formula; symmetry; case; functional; remark; formation enthalpy [eV/atom]; observed
HfZrC2; P-3m1; -; GGA-PBEsol; -; -0.9; -
MgMn2Te3; P4/nmm; -; r2SCAN+rVV10; -; -0.7; -
RaCo₂(AsO₄)₂; R-3, #148; -; r2SCAN+U; -; -1.8; -
Sc₂Co; I4/mcm, #140; -; BEEF-vdW, with its ensemble's spread; -; -0.2; formation enthalpy = -80.09 kJ/mol (powder, direct synthesis calorimetry)
ordered Hf₀.₈Zr₀.₂Mn; P4/mmm, #123; -; r²SCAN; -; 0.0; -
Ba₂Sr₂SnS₅; P1, #1; P1 ordered phase, 44% dissimilar pairs; r²SCAN; doubtful: it includes the strain energy of another functional's geometry; -2.0; -
Mg3B5C; P-6m2; -; GGA-PBEsol; -; -0.1; -
Cd₃SSeTe; P3m1, #156; -; GGA-PBEsol; -; -0.4; -
Ta2NbSi6; C222; -; r²SCAN; -; -0.5; -
TiTa₃N₄; P-6m2, #187; -; GGA-PBEsol; -; -1.3; -
rhombohedral B₄C; R-3m, #166; -; r²SCAN; -; 0.0; formation enthalpy = -71 kJ/mol (298 K)
TiNbW₂N₄; Amm2, #38; -; GGA-PBEsol; -; -1.1; -
NaMnVO₄; Cmcm, #63; -; r2SCAN+U; -; -2.3; -
CsNiScBr₆; P312, #149; -; r2SCAN+U+rVV10; -; -1.5; -
Cd2Zn5S5Se2; R3m; -; SG4; doubtful: it includes the strain energy of another functional's geometry; -0.6; -
ZrSc7Bi4; I-42m; -; r²SCAN; -; -0.6; -